| Compound | Space group | Method | Calculated band gap Eg [eV] | experiment |
|---|---|---|---|---|
| AgCuIrF6 | P4_2nm | HSE06 | 1.26 | - |
| K2ReF6 | P42/mnm | HSE06 | 4.17 | - |
| BiSc3Ge12Se18 | R-3 | r2SCAN+rVV10 | 1.00 | - |
| BiB2O4F | P32 | r2SCAN | 4.97 | band gap 4.43 eV (powder, 295 K, UV-Vis diffuse reflectance) |